Computed values

Heusler ZrPd₂Al; PET-OMAD-S (machine-learned potential); V/N 16.3 A^3/atom
tetragonal LaRe₄Ge₂ (space group I4₁/amd); r2SCAN; V/N 18.2 A^3/atom
triclinic GaGeI₃Br₂ (space group P1̄), non-spin-polarized; r2SCAN+D4; V/N 37.5 A^3/atom
orthorhombic Mo₃Al (space group Immm); r2SCAN; V/N 15.4 A^3/atom
trigonal PbNi₂F₆ (space group P3̄1m); r2SCAN+U; V/N 14.2 A^3/atom
K (space group Im-3m); PBEsol; V/N 71.0 A^3/atom; vs experimental value: volume = 75.62 Å³/atom (diffraction)
In4P3As (space group P-4m2); GFN1-xTB (tight binding); V/N 26.9 A^3/atom
monoclinic bismuth tantalate (space group P2₁); r2SCAN; V/N 12.3 A^3/atom; vs experimental value: BiTaO4 (Pnna): volume = 13.72 Å³/atom (diffraction)
tetragonal TiCoCu₂ (space group P4mm); EAM (force field) (remark: doubtful: it relaxed to a cell whose proportions differ from the given one's by over 8%); V/N 13.2 A^3/atom
tetragonal HfZrNi (space group P4/mbm); PBE; V/N 18.2 A^3/atom
monoclinic Li₃Fe₂O₅ (space group C2/m); r2SCAN; V/N 8.7 A^3/atom
Ba2Pt2Cd (space group Immm); PBE; V/N 27.9 A^3/atom
Mn2Co4GaAl (space group P4/mmm); r2SCAN; V/N 11.4 A^3/atom
monoclinic La₄GeI₅ (space group C2/m); r2SCAN+rVV10; V/N 38.3 A^3/atom
trigonal Ba₂Pd₄Sb₂S (space group P3̄m1); r2SCAN; V/N 24.6 A^3/atom
hexagonal CsKGeF₆ (space group P6₃mc); r2SCAN; V/N 17.0 A^3/atom